PBEsol run on BeZnS2 (Pmc21) finished: formation energy from the elements = -0.95 eV per atom
HSE06 run on TiK2Sb2Se6 (No. 12) finished: calculated direct band gap = 1.04 eV, calculated electronic band gap Eg with SOC included = 0.96 eV, calculated direct band gap with SOC = 1.00 eV
r²SCAN run on Al5Ni2Ti (No. 139) finished: elastic stiffness constant C11 = 256 GPa, elastic stiffness constant C12 = 58.7 GPa, elastic stiffness constant C13 = 91.3 GPa, elastic stiffness constant C33 = 229 GPa, elastic stiffness constant C44 = 110 GPa, elastic stiffness constant C66 = 94.7 GPa
r²SCAN run on Al6CuOs3(001) slab (No. 123) finished: γ_surf = 1.88 J m⁻²
BEEF-vdW run on AlB2-type MgB2 (No. 191) finished: B0 = 150 GPa; vs measured: bulk modulus 143.9 GPa (ceramic, resonant ultrasound spectroscopy)
r²SCAN run on Rh2SrSb2 (No. 154) finished: average volume per atom = 24.6 Å³ per atom
HSE06 run on interstitial H at the C54-TiSi2(010)/Si(001) interface, sheet concentration of 1.35×10¹⁴ atoms/cm² (remark: the contact is strongly strained; an idealized interface; the same calculation in r2SCAN failed its lab check) finished: segregation energy from bulk Si = -1.80 eV, energy change on moving the dopant from bulk C54-phase TiSi2 to the interface = -0.37 eV, difference in impurity formation energy, bulk C54-TiSi2 minus bulk Si = -1.43 eV
r²SCAN run on KV3O12Se2 (No. 173) finished: energy separation ΔE to the next valence band = 0.00 eV
r2SCAN+rVV10 and r2SCAN run on C12H16AgBF4N4O2 (P-4) finished: main Raman peak position = 2330 cm⁻¹, percentage of the total Raman spectral area in the strongest line = 17, Raman efficiency dS/dΩ of the most intense line = 98 ×10⁻⁹ per cm per sr, Raman scattering efficiency dS/dΩ summed over all modes = 590 ×10⁻⁹ per cm per sr, average electronic dielectric constant = 2.37
r2SCAN+rVV10 run on FrAuUTe3 (Cmcm) finished: mean atoms-in-molecules (AIM) charge on Fr = 0.78 e, mean atoms-in-molecules (AIM) charge on Au = -0.40 e, mean atoms-in-molecules (AIM) charge on U = 1.78 e, mean atoms-in-molecules (AIM) charge on Te = -0.72 e
r²SCAN run on La4Ir2Cu (C2/m) finished: mean atoms-in-molecules (AIM) charge on La = 1.12 e, mean atoms-in-molecules (AIM) charge on Ir = -1.91 e, mean atoms-in-molecules (AIM) charge on Cu = -0.66 e
PBE0 run on zircon-type ZrSiO4, N_O-N_O associate (remark: N_O–N_O(+4) may not be converged; the host may rearrange around N_O–N_O(+3); the host may rearrange around N_O–N_O(+4)) finished: (4+/3+) transition level above the valence band = 1.12 eV
r2SCAN+rVV10 run on Cs2SeBr6 (No. 225) finished: E_hull = 0.0 meV per atom, atomization energy per atom = 2.57 eV per atom, D_calc = 4.50 g/cm³
r2SCAN+U run on Na2AgMnCl5 (Cmc21) finished: formation energy from the elements = -1.58 eV per atom
r²SCAN run on GaCo5S8 (No. 216) finished: E_hull = 20 meV per atom, atomization energy per atom = 4.15 eV per atom, D_calc = 4.77 g/cm³
r²SCAN run on Pd4MnMg2Sb (No. 166) finished: electron occupation of the 3d subshell per manganese atom = 5.4, EF-referenced center of mass of the occupied Mn 3d partial DOS = -3.40 eV, electron occupation of the 4d subshell per palladium atom = 9.5, EF-referenced center of mass of the occupied Pd 4d partial DOS = -3.33 eV, electron occupation of the 5s subshell per antimony atom = 1.6, EF-referenced center of mass of the occupied Sb 5s partial DOS = -10.27 eV